Calculated properties

DFT (r2SCAN) predicts that Cu2CdSnS4 [C2] has a theoretical energy band gap of 0.29 eV. As measured, Cu2CdSnS4 (I-42m) has a band gap of 1.45 eV.
DFT (r2SCAN) predicts that Zn₅Ag₂Mg₃ [#2] has a theoretical energy band gap of 0.00 eV.
hybrid DFT (HSE06) predicts that Ba3AlSe4Cl [Pnma] has a theoretical energy band gap of 3.78 eV.
hybrid DFT (HSE06) gives Al₂In₂CaBaTe₈ [#89] (-3% biaxial strain in the (001) plane) a theoretical energy band gap of 1.23 eV.
PBEsol+DMFT predicts that PtMn₃ [#115] (-1.6% uniaxial strain along [100]) has a theoretical energy band gap of 0.00 eV. In the lab, unstrained PtMn3 (cubic L1_2, Pm-3m) shows a band gap of 0 eV (metallic, no gap).
hybrid DFT (HSE06) gives SiH2Cl6 [C2/c] a theoretical energy band gap of 7.02 eV.
hybrid DFT (HSE06) predicts that dolomite-type SrSnB₂O₆ has a theoretical energy band gap of 5.77 eV.
hybrid DFT (HSE06) gives Cu4HfS4 [I-42m] a theoretical energy band gap of 2.92 eV.
HSE06+D3(BJ) predicts that FeAs₂O [#26] (-2.4% uniaxial strain along [100]) has a theoretical energy band gap of 1.74 eV.
r²SCAN+rVV10 gives Mg₂Ag₂Sr₃P₄ [#164] (-1% biaxial strain in the (10-10) plane) a theoretical energy band gap of 0.43 eV.
hybrid DFT (HSE06) predicts that RbK3(TeO3)2 [P321] has a theoretical energy band gap of 4.64 eV.
hybrid DFT (HSE06) predicts that InHg₂Se [#12] has a theoretical energy band gap of 0.00 eV.
MS2 predicts that RbSnH [P21/m] has a theoretical energy band gap of 0.73 eV.
hybrid DFT (HSE06) gives Ge₅STe₄ [#166] a theoretical energy band gap of 0.45 eV.
hybrid DFT (HSE06) gives CaMgZr12O26 [R-3] a theoretical energy band gap of 5.39 eV.
hybrid DFT (HSE06) gives GaZnAgS₃ [#122] a theoretical energy band gap of 2.34 eV.